Calculated properties

r2SCAN+U predicts that the rubidium silver iron fluoride Rb3Ag2FeF9 in P-3m1, #164 has a plasma frequency of 0.81 eV, a vF,rms of 1.49 ×10⁵ m/s, a product of resistivity and mean free path of 124 ×10⁻¹⁶ Ω m², a smallest intraband plasma frequency of 0.57 eV, a largest intraband plasma frequency of 0.91 eV and an electrical resistivity times electron mean free path (ρ·λ) for transport along the best axis of 105 ×10⁻¹⁶ Ω m².

HSE06 gives the titanium sulfide Ti2S3 in C2/m, #12 a calculated band-gap energy of 0.33 eV.

r2SCAN+rVV10 gives TaOI2Cl in C2/m an enthalpy of formation of -1.53 eV per atom.

r2SCAN+rVV10 predicts that CsCaI2Cl in P4/mmm, #123 has a Vzz(Cs) of -0.105 ×10²¹ V/m², an asymmetry parameter of the electric field gradient at Cs of 0.00, a Cs quadrupolar coupling magnitude of 0.0087 MHz, a highest nuclear quadrupole resonance frequency of cesium of 0.0019 MHz, a Vzz(Ca) of -2.87 ×10²¹ V/m² and an asymmetry parameter of the electric field gradient at Ca of 0.00.

WC gives the (100) surface plane of ScSeS in P21, #4 (3.7 Å thin film) (remark: doubtful: the cell's symmetry or starting geometry may have kept it from a lower structure) a WF of 4.52 eV.

PBE gives YAl2 in Fd-3m an isotropic shear modulus of 61.1 GPa, a Young's modulus (isotropic average) of 146 GPa, a Poisson's ratio (polycrystalline average) of 0.196, an elastic modulus C11 of 172 GPa, an elastic modulus C12 of 34.1 GPa and an elastic modulus C13 of 34.1 GPa. Experimentally, YAl2 (Fd-3m) has a C11 of 171 GPa.

r2SCAN+rVV10 gives Rb5I3Br2 in C2/m, #12 an electron m* (∥ c) of 0.36 m₀, an electron effective mass perpendicular to the bc plane of 0.37 m₀ and an effective mass of electrons along the crystallographic b axis of 0.37 m₀.

r2SCAN+rVV10 gives the cesium telluride Cs2Te3 in Cmc21, #36 a max. k_t² of 7.7 %, a maximum longitudinal piezoelectric strain coefficient of 20.1 pC/N, a largest e33 over all crystal orientations of 0.50 C/m2, a highest e31,f of a substrate-clamped film of 0.25 C/m2, a largest g33 over all crystal orientations of 165.0 mV m/N and a maximum piezoelectric energy-harvesting FOM (e31,f)²/(ε_0ε_r) of 0.7 GPa.

r2SCAN+SOC predicts that the Fe-Pt compound FePt2 in P-62m, #189 has a magnetization due to electron spin of 1.06 T.

r2SCAN predicts that the francium gallium oxide FrGaO2 in Ima2, #46 has an energy separation between the two highest valence bands of 0.00 eV.

r2SCAN gives the Ag-Al-Sn compound Ag8Al2Sn in C2/m, #12 a compression modulus of 99 GPa.

SevenNet-l3i5 (machine-learned potential) gives Rb3SbBr6 in Fm-3m a V/N of 44.7 A^3/atom.

optB86b-vdW gives Pb substituting for Ga (site 4 of 5) in In3Ga5Se8 in P3m1 (1 in 15) (remark: doubtful) a total magnetic moment per cell of 0.333 μB and a largest local magnetic moment (spin contribution) of 0.043 μB.

r2SCANh gives smirnite (Bi2O2(TeO3)) a calculated band-gap energy of 3.39 eV. Experimentally, it has a band gap of 3.21 eV.

r2SCAN gives the (310) surface plane of lanthanum aluminum telluride La5AlTe4 in I4/m, #87 a WF of 3.02 eV.

r2SCAN gives Ta6Fe7 μ phase a Fermi-level DOS projected onto Ta 5d orbitals (per eV per Ta atom) of 0.84 and a Fermi-level DOS projected onto Fe 3d orbitals (per eV per Fe atom) of 0.58.